DFT results

We ran r2SCAN on Pr2Ta2O7Cl2 (C2/m, #12) (calculated at 600 K) and found that its median speed of the phonons responsible for heat conduction along the easiest heat-flow direction is 2.6 km s⁻¹ and its median heat-carrier lifetime in the most thermally conductive direction is 2.9 ps.

We ran r2SCAN on Na3Pa2NpN6 (C2/m, #12) and found that its cohesive energy of the solid is 5.41 eV/atom and its mass density is 7.69 g/cc.

When a nanosheet of HfZr2S3Se3 (R3, #146) (3 ML) is calculated with LDA (remark: doubtful), the surface ionization potential is 6.1 eV.

When Zr6CuZn5 (Immm, #71) is calculated with r2SCAN, the second-order elastic constant C11 is 186 GPa, the second-order elastic constant C12 is 100 GPa, the second-order elastic constant C13 is 58.2 GPa, the second-order elastic constant C22 is 144 GPa, the second-order elastic constant C23 is 99.9 GPa and the second-order elastic constant C33 is 188 GPa.

We ran r2SCAN on Ca2SeH2 (I4/mmm) and found that its lowest optical-branch frequency at the BZ center (negative for an imaginary mode) is 116.1 cm⁻¹, its mean electronic dielectric constant ε∞ is 5.017, its directionally averaged long-wavelength refractive index is 2.240 and its birefringence n∥ − n⊥ relative to the optic axis is 0.002.

When SrPd3Hf4O12 (Im-3, #204) is calculated with r2SCAN with spin–orbit coupling, the valence-band spin splitting Δv is 0.00 meV, the valence-band spin-splitting strength αv is 0.00 eV Å, the conduction-band split-off energy is 0.019 eV, the conduction-band spin splitting is 0.00 meV and the conduction-band spin-splitting coefficient α is 0.00 eV Å.

We ran RPBE on GdN (Fm-3m, #225) and found that its E_form is -1.4 eV/atom. In experiments on it, the formation enthalpy is -331 kJ/mol (rock salt).

We ran r2SCAN on NiPt3 (I4/mmm, #139) and found that its ε″ (interband, 0.5 eV) is 128, its ε″ (interband, 0.75 eV) is 69, its ε″ (interband, 1 eV) is 51, its ε″ (interband, 1.25 eV) is 45, its ε″ (interband, 1.5 eV) is 38 and its ε″ (interband, 2 eV) is 25.

We ran r2SCAN on La3NbO7 (Cmcm, #63) and found that its shortest Nb–O bond length is 1.99 Å and its shortest La–O bond length is 2.34 Å.

We ran r2SCAN on Sc6MgZn5 (Immm, #71) and found that its abs. cross section per particle volume (small sphere in water, 400–700 nm) is 18 μm²/μm³ and its abs. cross section per particle volume (small sphere in water, 700–1350 nm) is 6.2 μm²/μm³.

We ran r2SCAN with HSE06 band edges on a selenium interstitial in Zn8TeSe7 (F-43m, #216) and found that its FWHM at room temperature of the luminescence from electron capture by a centre of charge +1 is 0.28 eV.

When orthorhombic perovskite NaCoF3 is calculated with r2SCAN+U, the Co 3d orbital occupancy per atom is 7.1, the occupied Co 3d band center relative to the valence band maximum is -2.23 eV, the F 2p orbital occupancy per atom is 5.8 and the occupied F 2p band center relative to the valence band maximum is -3.96 eV.

When GeVSe3 (P21/m, #11) is calculated with HSE06, the computed E_gap is 0.0 eV.

When Ag2MgGeTe4 (I-4) (temperature: 300) is calculated with r2SCAN, the κL along the highest-κ direction at room temperature (r2SCAN, BTE) is 1.06 W/(m K), the average lattice thermal conductivity κL at room temperature without isotope scattering (Boltzmann transport equation, r2SCAN) is 1.06 W/(m K), the 4-phonon to total scattering rate ratio for heat-carrying modes (phonon BTE, r2SCAN, 300 K) is 25.3 %, the thermal-conductivity-weighted median phonon mean free path at room temperature from r2SCAN BTE calculations is 52.3 nm, the lattice thermal conductivity κa at room temperature from r2SCAN BTE calculations is 1.06 W/(m K) and the κ_lat,b (300 K, BTE, r2SCAN) is 1.06 W/(m K).

When LiO (P42/mnm, #136) (+0.8% uniaxial deformation along [100]) is calculated with r2SCAN, the V/N is 10 Å³ per atom. As measured, unstrained LiO (P63/mmc) has a volume of 8.47 Å³/atom (diffraction).

We ran r2SCAN on Y4SeS2 (R-3m, #166) (remark: metallic, and in good metals electrons carry most of the heat) and found that its ratio of bulk to shear moduli (K/G) is 1.84, its longitudinal wave velocity is 5.21 km s⁻¹, its transverse elastic wave velocity vt is 2.93 km s⁻¹, its average acoustic velocity is 3.25 km s⁻¹, its Debye temp. is 335 K and its lower limit of lattice thermal conductivity is 0.74 W/(m K).

We ran r2SCAN on Hf3TcRu2 (P4/mmm) and found that its shortest Hf–Ru bond length is 2.79 Å and its shortest Hf–Tc bond length is 2.79 Å.

We ran r2SCAN with spin–orbit coupling on NiMn2N2 (I4/mmm, #139) and found that its orbital moment μL of Ni for spins parallel to the c axis is 0.009 μB and its orbital moment μL of Ni with magnetisation parallel to [110] is 0.007 μB.

When the (120) surface of Fe2O3 (Pna21) (ending in O (out of Fe2O4) over half a plane of O, half a plane of Fe2O2, half a plane of Fe4O4, half a plane of Fe2O2, half a plane of O, Fe, Fe2O3 (out of Fe2O4) and O) is calculated with r2SCAN+U, the local moment on the iron atoms nearest the surface is 3.73 μB.

When Ag5Sb (C2/m, #12) is calculated with r2SCAN, the second-order elastic constant C44 is 24.9 GPa, the second-order elastic constant C55 is 15.6 GPa, the second-order elastic constant C66 is 23.0 GPa, the second-order elastic constant C15 is 12.6 GPa, the second-order elastic constant C25 is -10.3 GPa and the second-order elastic constant C35 is 0.6 GPa.

When P2N6H10S (P21/c, #14) is calculated with HSE06, the computed E_gap is 5.7 eV.

We ran LDA on NbSeS (Pm, #6) (remark: doubtful: it includes the strain energy of another functional's geometry) and found that its alloy formation enthalpy from the R3m parent compounds NbSe2 and NbS2 is -0.750 meV per atom.

We ran r2SCAN on Hf2Ni2Ag (P4/mbm, #127) and found that its density of states at the Fermi level is 0.62 per eV per atom.

When AlTa4Te6Se2 (Imm2, #44) is calculated with r2SCAN+rVV10, the shortest Ta–Se bond length is 2.51 Å, the shortest Al–Te bond length is 2.60 Å and the shortest Ta–Te bond length is 2.72 Å.